With r2SCAN, we obtain for Ni3AuN (Pm-3m, No. 221) a plasma frequency of 4.23 eV, a rms Fermi velocity of 3.17 ×10⁵ m/s, a resistivity times mean free path of 9.39 ×10⁻¹⁶ Ω m² and a spin polarisation of current of 10 %.

Calculations on Pd8Sn2Bi (C2/m) with r2SCAN yield an electrons per atom (filled shells, Bi 6s) of 1.7, a band centre from the Fermi level (filled shells, Bi 6s) of -11.39 eV, an electrons per atom (filled shells, Bi 6p) of 3.1 and a band centre from the Fermi level (filled shells, Bi 6p) of -4.05 eV.

Calculations on holes in chalcopyrite In0.5Al0.5As with HSE06 + spin-orbit coupling yield a highest power factor over relaxation time (with a coefficient of at least 100 microvolt per K, 300 K) of 6.9 ×10¹⁰ W/(m K² s) and a highest power factor over relaxation time (with a coefficient of at least 100 microvolt per K, 600 K) of 30 ×10¹⁰ W/(m K² s).

With r2SCAN, we obtain for MnPd3 (I4/mmm, No. 139) a shear modulus of 53.1 GPa, a Young's modulus of 143 GPa, a Poisson ratio of 0.35, a density of 10.4 g/cm³, a hydrostatic bulk modulus of 159 GPa and a universal anisotropy index of 1.6.

Calculations on BiMgF6 (Fm-3m) with r2SCAN yield a largest atomic moment of 0.14 μB, a magnetisation of 0.00 T and a lead of parallel spins over the best other order of -3.9 meV per magnetic atom.

Calculations on amorphous Si-N-C (22 at.% N and 8 at.% C, balance Si, 2.566 g/cm3) with r2SCAN+rVV10 (remark: a learned potential made the glass) yield a Young's modulus of 154 GPa, a mean bond length of 2.080 Å, a formation energy of -0.157 eV/atom and a pressure of -1.3 GPa.

Calculations on Ba3CuNb2O9 (C2/m, No. 12) with r2SCAN+U yield a mean Bader charge (Ba) of 1.60 e, a mean Bader charge (Cu) of 1.27 e, a mean Bader charge (Nb) of 2.80 e and a mean Bader charge (O) of -1.30 e.

Calculations on Heusler Ni2TiSn with r2SCAN yield a volume of 14 Å³ per atom. In the lab, it shows a volume of 14.11 Å³/atom (diffraction).

With r2SCAN+rVV10, we obtain for Hg2BeTe3 (Cmc2_1, No. 36) an isochoric specific heat at 298 K of 0.177 J/(g K).

With r2SCAN + spin-orbit coupling, we obtain for HfCo2P2 (I4/mmm) an orbital moments (spins along c, Co) of 0.029 μB.

Calculations on C10H10CuN6O6 (P-1, No. 2) with r2SCAN+rVV10 yield an electrons per atom (filled shells, Cu 3d) of 9.3, a band centre from the valence band top (filled shells, Cu 3d) of -2.23 eV, an electrons per atom (filled shells, C 2p) of 2.6, a band centre from the valence band top (filled shells, C 2p) of -5.30 eV, an electrons per atom (filled shells, O 2p) of 4.5 and a band centre from the valence band top (filled shells, O 2p) of -3.84 eV.

With r2SCAN + spin-orbit coupling, we obtain for Cu10Mn2Sb4S13 (I-42m, No. 121) a magnetic anisotropy constant of -0.086 MJ/m³ and a magnetic anisotropy energy of -0.15 meV per magnetic atom.